What is the electron affinity of Pd? It is 0.56 eV. Tables give the electron affinity of Ag as 1.30 eV. What is the electron affinity of Cd? It is zero or negative, since the atom doesn't bind an extra electron. The measured electron affinity of In is 0.38 eV. For Sn, the electron affinity is 1.11 eV. For Sb, the electron affinity is 1.05 eV.